Calculated properties

half-Heusler TiCoSb by GLLB-SC -> hole effective mass (harmonic mean over directions) 0.719 m_e; vs measured: hole mass = 0.59 m_e (half-Heusler C1b, single crystal, light holes, ARPES)